ScMgNb (P4/nmm) by r2SCAN → B<sub>0</sub> 66 GPa
IrPtGa<sub>2</sub> (No. 123) by r2SCAN → average Bader charge of Ir -0.79 e, average Bader charge of Pt -0.86 e, average Bader charge of Ga 0.83 e
LaY<sub>14</sub>In (No. 38) by r2SCAN → on-site magnetic moment m_In 0.05 Bohr magnetons
Sc2RuSn2 (C2/m) by r2SCAN → interband contribution to ε<sub>2</sub> at 3 eV 13, interband contribution to ε<sub>2</sub> at 5 eV 8.6
C<sub>10</sub>H<sub>20</sub>MgO<sub>12</sub> (No. 2) by r2SCAN+rVV10 → volume 8 Å3/atom; vs observed: volume = 8.84 Å³/atom (296 K, diffraction)
Ge<sub>2</sub>SeS (No. 11), (101) face, outermost layer Ge, subsurface Ge by r2SCAN+rVV10 → lowest empty surface level below the bottom of the conduction band 0.12 eV, tensile surface stress τ averaged over in-plane directions 0.6 N/m
Zn<sub>2</sub>SnSiAs<sub>4</sub> (No. 40) by r2SCAN → E<sub>form</sub> -0.2 eV per atom
SrPdSn (No. 189) by r2SCAN → reflectance at 450 nm 43 %, reflectance at 550 nm 53 %, reflectance at 633 nm 53 %, reflectance at 650 nm 51 %